Ba₂YMoO₆ (space group I4/mmm); r2SCAN+U; largest site-resolved magnetic moment: 0.51 Bohr magnetons; magnetization: 0.00 T; FM stabilisation energy against the most favourable competing order: -19.3 meV per magnetic atom
FeRuAl2 (space group I4/mmm); r2SCAN; largest site-resolved magnetic moment: 1.84 Bohr magnetons; magnetization: 0.00 T; abs((N_↑ − N_↓)/(N_↑ + N_↓)) at E_F: 0.0 %; FM stabilisation energy against the most favourable competing order: -50 meV per magnetic atom
NaMnPd₂O₆ (space group C2/m); HSE06; largest site-resolved magnetic moment: 3.35 Bohr magnetons; magnetization: 0.35 T; FM stabilisation energy against the most favourable competing order: 0.0 meV per magnetic atom
MnFeP (space group Pm); r2SCAN; largest site-resolved magnetic moment: 2.70 Bohr magnetons; magnetization: 0.00 T; abs((N_↑ − N_↓)/(N_↑ + N_↓)) at E_F: 0.0 %; FM stabilisation energy against the most favourable competing order: -12 meV per magnetic atom; vs measured: MnFeP (Pnma): ordered moment = 2.6 μB (for Mn)
Cs₇Mn₂F₁₁ (space group I4/mmm); r2SCAN+U; largest site-resolved magnetic moment: 4.25 Bohr magnetons; magnetization: 0.00 T; FM stabilisation energy against the most favourable competing order: -20 meV per magnetic atom
KFeO₂ (space group R3); r2SCAN+U; largest site-resolved magnetic moment: 3.72 Bohr magnetons; magnetization: 0.00 T; FM stabilisation energy against the most favourable competing order: -253 meV per magnetic atom; vs measured: KFeO2 (Pbca): ordered moment = 3.91 μB (for Fe, neutron powder diffraction)
perovskite YTiO₃; r2SCAN+U+rVV10; largest site-resolved magnetic moment: 0.68 Bohr magnetons; magnetization: 0.20 T; FM stabilisation energy against the most favourable competing order: 4 meV per magnetic atom; vs measured: ordered moment = 0.753 μB (for Ti, 2 K, neutron powder diffraction), saturation moment per atom = 0.168 μB (orthorhombic GdFeO3-type perovskite, single crystal, 5 K, SQUID magnetometry)
fergusonite GdTaO₄ (space group C2/c); r2SCAN; largest site-resolved magnetic moment: 6.87 Bohr magnetons; magnetization: 0.00 T; FM stabilisation energy against the most favourable competing order: -1 meV per magnetic atom; vs measured: saturation moment per atom = 1.147 μB (powder, saturating magnetisation at 2 K and 9 T)
CoScF6 (space group P-1); r2SCAN+U; largest site-resolved magnetic moment: 3.18 Bohr magnetons; magnetization: 0.00 T; FM stabilisation energy against the most favourable competing order: -3 meV per magnetic atom
K2Mn3S4 (space group P2/c); r2SCAN+rVV10; largest site-resolved magnetic moment: 4.05 Bohr magnetons; magnetization: 0.00 T; FM stabilisation energy against the most favourable competing order: -334 meV per magnetic atom
Mn3ReO6 (space group P21/c); r2SCAN+U; largest site-resolved magnetic moment: 4.13 Bohr magnetons; magnetization: 0.00 T; FM stabilisation energy against the most favourable competing order: -23 meV per magnetic atom; vs measured: ordered moment = 4.5 μB (for Mn, 10 K, powder neutron diffraction)
MnSnF4 (space group I41md); PBE+U; largest site-resolved magnetic moment: 4.29 Bohr magnetons; magnetization: 0.00 T; FM stabilisation energy against the most favourable competing order: -6 meV per magnetic atom